Calculated properties

With r2SCAN meta-GGA, we obtain for tetragonal Ac₂MgNi₂(310) surface (P4/mbm, no. 127) (spin-unpolarized) a work function of 2.96 eV. Calculations on a two-dimensional (2D) nanosheet of monoclinic ZrPt₂Se₃Te₃ (Cm, no. 8) (number of layers: 1) with r2SCAN+D3(BJ) yield a cleavage energy of 0.40 J/m2. With r2SCAN+rVV10, we obtain for hexagonal Rb₃HgF₅ (P6₃/mcm, no. 193) a magnetic moment of 0.00 μB/atom. With DFT (PBEsol), we obtain for orthorhombic TaWB₂ (Amm2, no. 38) a resistivity at 300 K of 12.8 μΩ cm. With DFT (PBEsol), we obtain for orthorhombic Ba₂PbBi₂ (Immm, no. 71) a density of 7.95 g/cm³ and a states at Fermi level of 0.48 per eV per atom. With r2SCAN+rVV10, we obtain for triclinic Ba₄(Se₂)(HF₂)₂F₄ (P1̄, no. 2) a volume of 19.0 Å³/atom. With r2SCAN meta-GGA, we obtain for cubic NdRh₆InB₂ (Fm3̄m, no. 225) (remark: 4f moments left out; the magnetic order is undecided) a largest atomic moment of 0.18 μB, a magnetisation of 0.09 T, a size of the spin polarisation at Fermi level of 3 % and a lead of parallel spins over the best other order of 1.8 meV per magnetic atom. With HSE06 hybrid DFT, we obtain for cubic BaPtGe (P2₁3, no. 198) a computed band gap of 0.00 eV. Calculations on trigonal V₃Ga₂B₄ (P3̄m1, no. 164) with DFT (PBE) yield a density of 5.82 g/cm³, a cohesive energy of 5.73 eV/atom and a states at Fermi level of 0.56 per eV per atom. With r2SCAN meta-GGA, we obtain for RbNaPdH2 (P4/nmm) a magnetic moment of 0.00 μB/atom. With r2SCAN+D4, we obtain for rhombohedral LiCd₂BrCl₄ (R3m, no. 160) a density of 3.76 g/cm³ and an energy above competing phases of 35 meV/atom. With DFT (PBE), we obtain for cubic BaCoAl₈ (Fm3̄m, no. 225) a magnetic moment of 0.00 μB/atom. Calculations on tetragonal ordered Cd₀.₅Zn₀.₅Te (I4̄2d, no. 122) with r2SCAN+rVV10 yield a magnetic moment of 0.00 μB/atom. Calculations on trigonal In₃Sb₂As (P3m1, no. 156) with LAK (remark: doubtful) yield a density of states within about 0.2 eV of the Fermi level of 0.012 states/eV per atom. With r2SCAN meta-GGA, we obtain for rhombohedral Li₅Mo₃O₈ (R3m, no. 160) a largest atomic moment of 0.16 μB, a magnetisation of 0.08 T and a lead of parallel spins over the best other order of 0.0 meV per magnetic atom. With r2SCANh, we obtain for Cd5(BO3)3F (Cm) a computed least direct gap of 3.22 eV, a density of 5.86 g/cm³ and an energy above competing phases of 1 meV/atom. Calculations on delafossite AgInO₂ (ε_biax = -0.5% in the (0001) plane) with SCAN (remark: doubtful) yield a hole mass (harmonic mean over directions) of 0.876 m_e. With DFT (PBEsol), we obtain for W2MoO9 (Cmmm) (+1% biaxial strain in the (010) plane) (remark: doubtful: the gap is so narrow that the bands may be inverted) a hole mass (harmonic mean over directions) of 1.910 m_e. Calculations on defect chalcopyrite CdGa₂S₄ (I4̄, no. 82) with DFT-LDA yield a volume of 21.2 Å³/atom. Experimentally, it has a volume of 22.37 Å³/atom (diffraction). With r2SCAN meta-GGA, we obtain for a neutral Se vacancy in Li2CSe3 (P63/mcm) (36-atom cell, from the pure elements) (remark: doubtful: it includes the strain energy of another functional's geometry) a formation energy of 0.06 eV. Calculations on cubic Ni₃RuAl₄ (Im3̄m, no. 229) with DFT (PBEsol) yield a mean linear thermal expansion at 300 K in the full quasi-harmonic approximation by PBEsol of 11.3 10⁻⁶/K and a share of the other modes' expansion at 300 K that stiffening modes cancel, by PBEsol of 0.0 %. Calculations on rhombohedral Mg₂GaSbO₆ (R3, no. 146) with r2SCAN meta-GGA yield a formation energy of -2.29 eV/atom. With GW (G0W0 from PBE), we obtain for antifluorite Li₂S (Fm3̄m, no. 225) (ε_biax = -1.5% in the (110) plane) a computed band gap of 4.91 eV. Calculations on tetragonal KTcO₂F (I4₁/amd, no. 141) with r2SCAN+rVV10 yield a largest altermagnetic splitting of 0.36 eV, a mean altermagnetic splitting of 0.064 eV and a lead of the best altermagnetic order over the best other of 80.5 meV per magnetic atom.